Within r²SCAN, Pt1 Rh1 Zn2 in Fm3̄m is found to have a ρ_calc of 13.06 g/cm3, an E_hull (compound itself excluded from the hull) of -20 meV per atom, an energy of cohesion of 4.10 eV atom⁻¹ and a density of states at the Fermi level of 0.30 per eV per atom. SrCoMnThO6 in P-1 was studied in r2SCAN+U, where its ρ_calc equals 7.46 g/cm3 and its E_hull (compound itself excluded from the hull) equals 28 meV per atom. Ba2 Bi2 O5 in C2/m was studied in r²SCAN, where its ρ_calc equals 6.81 g/cm3, its E_hull (compound itself excluded from the hull) equals 125 meV per atom and its energy of cohesion equals 4.48 eV atom⁻¹. Ba2 Bi1 Ni1 O6 in Fm3̄m was studied in r2SCAN+U, where its ρ_calc equals 7.65 g/cm3 and its density of states at the Fermi level equals 0.179 per eV per atom. Within r²SCAN, Mg2 Zr1 in P6₃/mmc is found to have a ρ_calc of 3.50 g/cm3, an energy of cohesion of 2.96 eV atom⁻¹ and a density of states at the Fermi level of 0.66 per eV per atom. Cs2 O2 Pt1 in Immm was studied in r²SCAN, where its ρ_calc equals 7.97 g/cm3, its E_hull (compound itself excluded from the hull) equals 96 meV per atom and its energy of cohesion equals 3.63 eV atom⁻¹. Within GGA-PBEsol, Ge2 Pt2 U1 in P4/nmm is found to have a ρ_calc of 14.21 g/cm3 and a density of states at the Fermi level of 2.19 per eV per atom. Within r2SCAN+rVV10, Ir1 Mg1 Sb1 in P6₃/mmc is found to have a ρ_calc of 10.50 g/cm3, an E_hull (compound itself excluded from the hull) of 173 meV per atom, an energy of cohesion of 4.32 eV atom⁻¹ and a density of states at the Fermi level of 0.331 per eV per atom. Bi1 La1 O2 Te1 in Cmcm was studied in r2SCAN+rVV10, where its ρ_calc equals 8.02 g/cm3, its E_hull (compound itself excluded from the hull) equals 20 meV per atom and its energy of cohesion equals 5.17 eV atom⁻¹. Co2 Si2 Ti1 in I4/mmm was studied in r²SCAN, where its ρ_calc equals 5.87 g/cm3, its E_hull (compound itself excluded from the hull) equals 106 meV per atom, its energy of cohesion equals 5.24 eV atom⁻¹ and its density of states at the Fermi level equals 0.49 per eV per atom. Ba3 Mg1 N2 O1 in P4/mmm was studied in r²SCAN, where its ρ_calc equals 4.95 g/cm3, its E_hull (compound itself excluded from the hull) equals 154 meV per atom and its energy of cohesion equals 4.03 eV atom⁻¹. Within r2SCAN+U, Ni1 O6 Pd1 Pt2 in Pbam is found to have a ρ_calc of 9.77 g/cm3. Within r²SCAN, Cs3 Rb1 Sn1 in R3̄m is found to have a ρ_calc of 2.53 g/cm3, an E_hull (compound itself excluded from the hull) of 136 meV per atom, an energy of cohesion of 1.24 eV atom⁻¹ and a density of states at the Fermi level of 0.78 per eV per atom. Within r²SCAN, Li3 Rh1 in Fm3̄m is found to have a ρ_calc of 3.85 g/cm3, an energy of cohesion of 2.55 eV atom⁻¹ and a density of states at the Fermi level of 0.22 per eV per atom. Au1 Pb1 Ra2 in Fm3̄m was studied in r²SCAN, where its ρ_calc equals 9.06 g/cm3, its E_hull (compound itself excluded from the hull) equals 99 meV per atom, its energy of cohesion equals 2.88 eV atom⁻¹ and its density of states at the Fermi level equals 0.52 per eV per atom. Within r²SCAN, Nb1 Ru2 Sc1 in Fm3̄m is found to have a ρ_calc of 8.87 g/cm3, an energy of cohesion of 6.36 eV atom⁻¹ and a density of states at the Fermi level of 0.13 per eV per atom. Within r²SCAN, Ge1 Ir1 Li1 in Fdd2 is found to have a ρ_calc of 11.64 g/cm3, an energy of cohesion of 4.59 eV atom⁻¹ and a density of states at the Fermi level of 0.08 per eV per atom. Ca1 Si1 Zn1 in P6₃/mmc was studied in r2SCAN+rVV10, where its ρ_calc equals 3.56 g/cm3, its E_hull (compound itself excluded from the hull) equals -53 meV per atom, its energy of cohesion equals 3.44 eV atom⁻¹ and its density of states at the Fermi level equals 0.13 per eV per atom. Within r2SCAN+rVV10, scheelite-type NaBiMo₂O₈ in I4̄ is found to have a ρ_calc of 5.89 g/cm3, an E_hull (compound itself excluded from the hull) of -39 meV per atom and an energy of cohesion of 5.29 eV atom⁻¹. Experimentally, NaBiMo2O8 (I-4) has a density of 5.713 g/cm³ (scheelite-type, single crystal, calculated from X-ray cell). F4 Mg1 Sn1 in P6₃mc was studied in GGA-PBE, where its ρ_calc equals 2.75 g/cm3 and its energy of cohesion equals 4.38 eV atom⁻¹. Within r²SCAN, Mo3Re in R-3m is found to have a ρ_calc of 12.77 g/cm3, an E_hull (compound itself excluded from the hull) of 29 meV per atom, an energy of cohesion of 6.09 eV atom⁻¹ and a density of states at the Fermi level of 0.83 per eV per atom. Within GGA-PBE, rock-salt CdS in Fm3̄m is found to have a ρ_calc of 5.803 g/cm3, a mean NN distance of 2.744 Å, a cell length a of 5.489 Å and a S-site bond length averaged over the 6 nearest neighbours of 2.744 Å. In the lab, it shows a = 5.464 Å (powder). In the lab, CdS (phase not stated) shows a density of 4.82 g/cm³ (single crystal, hexagonal, class 6mm). Within r²SCAN, vacancy-ordered double perovskite Rb₂WCl₆ in Fm3̄m is found to have a ρ_calc of 3.823 g/cm3, a mean NN distance of 2.629 Å, a cell length a of 9.953 Å and a Rb-site bond length averaged over the 12 nearest neighbours of 3.521 Å. Experiment gives it a = 9.957 Å (293 K, diffraction). Within r²SCAN, rhombohedral SrUO₄ is found to have a ρ_calc of 7.86 g/cm3 and an energy of cohesion of 6.55 eV atom⁻¹. CsTlO in C2/m was studied in r2SCAN+rVV10, where its ρ_calc equals 7.13 g/cm3, its E_hull (compound itself excluded from the hull) equals -98 meV per atom and its energy of cohesion equals 3.13 eV atom⁻¹. Within r2SCAN+rVV10, Hf2NH2 in P-3m1 is found to have a ρ_calc of 12.81 g/cm3, an E_hull (compound itself excluded from the hull) of 18 meV per atom, an energy of cohesion of 5.69 eV atom⁻¹ and a density of states at the Fermi level of 0.28 per eV per atom. Within r2SCAN+rVV10, F1 N1 Th1 in R3̄m is found to have a ρ_calc of 9.44 g/cm3, an E_hull (compound itself excluded from the hull) of -117 meV per atom and an energy of cohesion of 7.19 eV atom⁻¹. B4 Ti1 U1 in P6/mmm was studied in r²SCAN, where its ρ_calc equals 9.29 g/cm3, its E_hull (compound itself excluded from the hull) equals -7 meV per atom, its energy of cohesion equals 6.68 eV atom⁻¹ and its density of states at the Fermi level equals 0.45 per eV per atom. Cd2 Cs1 in Cmce (no spin) was studied in r²SCAN, where its ρ_calc equals 4.98 g/cm3, its energy of cohesion equals 1.02 eV atom⁻¹ and its density of states at the Fermi level equals 0.447 per eV per atom. monoclinic Li₃Co₂SbO₆ was studied in r2SCAN+U, where its ρ_calc equals 5.14 g/cm3 and its E_hull (compound itself excluded from the hull) equals -22 meV per atom. Ca2SiTeO6 in Cmc21 was studied in r²SCAN, where its ρ_calc equals 3.98 g/cm3, its E_hull (compound itself excluded from the hull) equals 92 meV per atom and its energy of cohesion equals 5.42 eV atom⁻¹. Within GGA-PBE, Ca1 Cu1 In2 in Cmcm is found to have a ρ_calc of 6.07 g/cm3, an E_hull (compound itself excluded from the hull) of 11 meV per atom, an energy of cohesion of 2.84 eV atom⁻¹ and a density of states at the Fermi level of 0.316 per eV per atom.